DFT results

Q: What does r2SCAN meta-GGA give for Na₅Ir₂(HF₂)F₁₀ (space group P-1)?
A: The highest vibration at Γ, without the longitudinal shift is 1324 cm⁻¹, the frequency of the strongest infrared line is 1259 cm⁻¹, the share of the strongest infrared line in the strength of all is 30 %, the strength of the strongest infrared line is 2825 km/mol per formula unit and the strength per volume of all the infrared lines is 36.05 km/mol per Å³.

Q: What does GGA-PBEsol give for CoO₂H (space group R-3m)?
A: The highest vibration at Γ, without the longitudinal shift is 1300 cm⁻¹.

Q: What does r2SCAN meta-GGA give for RaMg(CO₃)₂ (space group R-3m)?
A: The highest vibration at Γ, without the longitudinal shift is 1449 cm⁻¹, the strongest Raman line between 120 and 400 cm⁻¹ is 262 cm⁻¹, the scattering efficiency of the strongest Raman line between 120 and 400 cm⁻¹ is 12.8 10⁻⁹ per cm and steradian, the scattering efficiency of all the Raman lines between 120 and 400 cm⁻¹, longitudinal ones aside is 16.1 10⁻⁹ per cm and steradian and the share of the strongest Raman line between 120 and 400 cm⁻¹ in the spectrum's area is 9 %.

Task: estimate the r2SCAN meta-GGA result for BaCO₃ (space group R3m).
Answer: highest vibration at Γ, without the longitudinal shift 1413 cm⁻¹, strongest Raman line between 120 and 400 cm⁻¹ 199 cm⁻¹, scattering efficiency of the strongest Raman line between 120 and 400 cm⁻¹ 81.2 10⁻⁹ per cm and steradian, scattering efficiency of all the Raman lines between 120 and 400 cm⁻¹, longitudinal ones aside 111.2 10⁻⁹ per cm and steradian and share of the strongest Raman line between 120 and 400 cm⁻¹ in the spectrum's area 51 %
When BaCO3 (Pnma) is measured, the highest zone-centre phonon is 1520 cm⁻¹ (unpolarised Raman).

Q: What does r2SCAN meta-GGA give for tetragonal CsReO₄ (space group I4₁/a)?
A: The highest vibration at Γ, without the longitudinal shift is 1000 cm⁻¹, the strongest Raman line between 120 and 400 cm⁻¹ is 341 cm⁻¹, the scattering efficiency of the strongest Raman line between 120 and 400 cm⁻¹ is 53.1 10⁻⁹ per cm and steradian, the scattering efficiency of all the Raman lines between 120 and 400 cm⁻¹, longitudinal ones aside is 126.1 10⁻⁹ per cm and steradian and the share of the strongest Raman line between 120 and 400 cm⁻¹ in the spectrum's area is 16 %.

Task: estimate the r2SCAN+rVV10 result for Cs₂LiScCl₆ (space group Fm-3m).
Answer: highest vibration at Γ, without the longitudinal shift 305 cm⁻¹, strongest Raman line between 120 and 400 cm⁻¹ 160 cm⁻¹, scattering efficiency of the strongest Raman line between 120 and 400 cm⁻¹ 127.9 10⁻⁹ per cm and steradian, scattering efficiency of all the Raman lines between 120 and 400 cm⁻¹, longitudinal ones aside 217.3 10⁻⁹ per cm and steradian and share of the strongest Raman line between 120 and 400 cm⁻¹ in the spectrum's area 58 %

Task: estimate the r2SCAN meta-GGA result for CaCN₂ (space group R-3m).
Answer: highest vibration at Γ, without the longitudinal shift 2070 cm⁻¹, strongest Raman line between 120 and 400 cm⁻¹ 249 cm⁻¹, scattering efficiency of the strongest Raman line between 120 and 400 cm⁻¹ 441.3 10⁻⁹ per cm and steradian, scattering efficiency of all the Raman lines between 120 and 400 cm⁻¹, longitudinal ones aside 441.3 10⁻⁹ per cm and steradian and share of the strongest Raman line between 120 and 400 cm⁻¹ in the spectrum's area 77 %
Experiment gives it a highest zone-centre phonon of 2031 cm⁻¹ (powder, IR absorption).

Q: What does r2SCAN meta-GGA give for CaScOsH₆ (space group F-43m)?
A: The highest vibration at Γ, without the longitudinal shift is 1920 cm⁻¹, the lowest optical vibration is 144 cm⁻¹ and the frequency of H in step with its own copies is 1185 cm⁻¹.

Task: estimate the r2SCAN meta-GGA result for ZnB2S4 (space group I-4).
Answer: highest vibration at Γ, without the longitudinal shift 680 cm⁻¹, strongest Raman line between 120 and 400 cm⁻¹ 290 cm⁻¹, scattering efficiency of the strongest Raman line between 120 and 400 cm⁻¹ 332.4 10⁻⁹ per cm and steradian, scattering efficiency of all the Raman lines between 120 and 400 cm⁻¹, longitudinal ones aside 657.7 10⁻⁹ per cm and steradian and share of the strongest Raman line between 120 and 400 cm⁻¹ in the spectrum's area 39 %

Task: estimate the r2SCAN meta-GGA result for Rb2CuInH4 (space group Amm2).
Answer: highest vibration at Γ, without the longitudinal shift 1696 cm⁻¹

Task: estimate the r2SCAN meta-GGA result for Na₂BaZrS₄ (space group I-42d).
Answer: highest vibration at Γ, without the longitudinal shift 399 cm⁻¹, frequency of the strongest infrared line 376 cm⁻¹, share of the strongest infrared line in the strength of all 44 %, strength of the strongest infrared line 1169 km/mol per formula unit and strength per volume of all the infrared lines 12.81 km/mol per Å³

Task: estimate the r2SCAN meta-GGA result for NbIO₆ (space group R-3).
Answer: highest vibration at Γ, without the longitudinal shift 909 cm⁻¹, frequency of the strongest Raman line 266 cm⁻¹, scattering efficiency of the strongest Raman line above 50 cm⁻¹ 1638.3 10⁻⁹ per cm and steradian, scattering efficiency of all the Raman lines above 50 cm⁻¹, longitudinal ones aside 3007.5 10⁻⁹ per cm and steradian and share of the strongest Raman line in the area of all above 50 cm⁻¹, longitudinal ones aside 54 %

Q: What does r2SCAN meta-GGA give for LaOs₃Si₂ (space group P6/mmm)?
A: The highest vibration at Γ, without the longitudinal shift is 477 cm⁻¹, the lowest optical vibration is 42 cm⁻¹ and the frequency of La in step with its own copies is 85 cm⁻¹.

Q: What does r2SCAN+rVV10 give for L-SbOF?
A: The highest vibration at Γ, without the longitudinal shift is 639 cm⁻¹.

Task: estimate the r2SCAN meta-GGA result for LaPd7B2 (space group P-6m2).
Answer: highest vibration at Γ, without the longitudinal shift 625 cm⁻¹, lowest optical vibration 16 cm⁻¹ and frequency of La in step with its own copies 60 cm⁻¹

Task: estimate the r2SCAN meta-GGA result for V2H (space group P42/nnm).
Answer: highest vibration at Γ, without the longitudinal shift 1705 cm⁻¹, lowest optical vibration 186 cm⁻¹ and frequency of H in step with its own copies 1516 cm⁻¹